| Crystal | Symmetry | System | Method | V/N [Å³ per atom] | experiment |
|---|---|---|---|---|---|
| Ru5RhAl6 | Cmmm | - | r²SCAN | 13.2 | - |
| LuBiO₃ | Pnma | - | r²SCAN | 14.4 | - |
| Sc₅Rh₄Ir | P4/mmm | - | r²SCAN | 16.5 | - |
| Ba₂Sc₂O₅ | P4/mmm | at 6 GPa | rigid-ion Morse (force field) | 15.1 | - |
| RhCu₂Al₄ | Cmmm | - | GGA-PBEsol | 14.2 | - |
| La₂Mg₂In₃ | Cmcm | - | r²SCAN | 28.1 | - |
| K2BeSi4O10 | P21/c | - | r²SCAN | 13.7 | - |
| PdGeS | P2₁3 | - | r2SCAN+rVV10 | 17.1 | - |
| LaZnGe | P6̄m2 | - | optB88-vdW | 23.8 | - |
| NaCl-type SrO | - | - | optB88-vdW | 17.2 | volume = 17.19 Å³/atom (298 K, diffraction) |
| GeSi | C2/m | - | r²SCAN | 22.0 | - |
| CuCoHfS₄ | Imma | - | r²SCAN | 17.7 | - |